Compound	Symmetry	System	lab value	Theory	Remark	Result
tetragonal La2Mn3IrSi4	P-4m2	-	-	r²SCAN	-	energy of formation -0.76 eV/atom
trigonal Mn3B7O13F boracite	-	-	-	r2SCAN+U	-	rms displacement along one axis at 298 K (Mn) 0.078 Å; rms displacement along one axis at 298 K (B) 0.063 Å; rms displacement along one axis at 298 K (O) 0.068 Å; rms displacement along one axis at 298 K (F) 0.104 Å
ZnTe	-	Al migration by the vacancy mechanism, zinc-blende, on Zn's site, paired with a vacancy of Zn, charge -1	-	RPA+ on r2SCAN's orbitals	this method missed its lab check	migration barrier (in all three dimensions) 1.51 eV
tetragonal SnGe2SiS8	P-4	-	-	HSE06	-	computed band gap 3.48 eV
half-Heusler ErPdBi	-	-	-	LDA+U	-	largest spin moment on one atom 2.941 μB
L12 TiCo3	Pm-3m	-1.5% uniaxial strain along [111]	unstrained TiCo3 (Pm-3m): a = 3.612 Å (295 K)	GGA-PBEsol	doubtful	lattice constant a 3.521 Å; density 8.548 g/cm³; longest distance from Ti to its first shell of neighbours 2.499 Å; mean transverse strain -0.341 %
tetragonal Ti4FeCo3	P4/mmm	-	-	r²SCAN	-	reflectance (450 nm) 52 %; reflectance (550 nm) 53 %; reflectance (633 nm) 50 %; reflectance (650 nm) 49 %
tetragonal Nb3W2V	P4/mmm	-	-	HSE06	-	volume 16.3 Å³/atom